Calculated properties

Within r2SCAN, NiZr3Ge3 (C2/m) is found to have a ρ × λ (worst axis) of 31.8 ×10⁻¹⁶ Ω m².
The (101) surface of Sc5Ru4Pt (P4/mmm) (12.5 Å film) was studied in LDA, where its work function Φ equals 3.24 eV.
Within r²SCAN+rVV10 with HSE06 band edges, the LiO (10-10)/tetragonal ZrO2 (101) interface is found to have a valence-band edge of LiO above that of ZrO2 of 1.70 eV and a conduction-band edge of LiO above that of ZrO2 of 0.371 eV.
Within r²SCAN+D3(BJ), a two-dimensional structure of VHgO3 (P-1) (number of layers: 1) is found to have a cleavage energy Ecl of 0.83 J/m^2.
AgLaSrTe3 (Pnma) was studied in r²SCAN+rVV10, where its electron effective mass mn* (density of states) equals 0.88 mₑ, its effective density of states at the conduction band edge at 300 K equals 2.1e+19 cm^-3, its energy separation to the next conduction band equals 0.09 eV, its effective mass (holes) equals 0.97 mₑ, its hole density-of-states effective mass equals 1.4 mₑ and its NV (300 K) equals 4.2e+19 cm^-3.
Within r2SCAN, ordered Pt2Sn0.5Si0.5 (R-3m) is found to have a perceptual lightness L* of 81, a redness (a*) of 3, a CIELAB b* (+ yellow, − blue) of 4 and a C* of 4.
The Ru(Al) defect in aluminum nitride (AlN) was studied in HSE06, where its zero-phonon line (ZPL) for electron capture at q = +1 equals 2.86 eV, its reorganization energy for electron capture by the q = +1 defect equals 0.76 eV, its average phonon energy for electron capture in charge state +1 equals 90 meV, its lower-bound estimate of the Huang–Rhys parameter S for electron trapping in charge state +1 equals 8.5, its classical ΔEb for nonradiative electron capture at charge +1 equals 1.43 eV and its emission peak energy for radiative electron capture in charge state +1 equals 2.09 eV.
an Os3Hf2Er(110) slab (P4/mmm) was studied in r2SCAN, where its work function Φ equals 4.27 eV.
iron monoaluminide (FeAl) (P4/mmm) was studied in r2SCAN, where its E_form equals -0.25 eV per atom. In experiments on FeAl (Pm-3m), the formation enthalpy is -50 kJ/mol (thermochemical measurement).
Within r²SCAN+rVV10, Ba2PBr (R-3m) is found to have a V/N of 36.8 Å³ per atom.
Within r2SCAN, Ir2V2Y (I4/mmm) is found to have a B0 of 173 GPa.
Within r²SCAN+rVV10, C18H17BrOTi (P-1) is found to have a shortest H–C bond length of 1.08 Å, a shortest C–O bond length of 1.24 Å, a C–C nearest-neighbor distance of 1.38 Å, a shortest Ti–C bond length of 2.05 Å and a shortest H–Br bond length of 2.64 Å.